We ran PET-OMAD-S (machine-learned potential) on ReSTe (space group F4̄3m) (-1.5% strain applied along the [110] axis) and found that its volume is 20.9 A^3/atom. When unstrained ReSTe (F-43m) is measured, the volume is 21.19 Å³/atom (diffraction).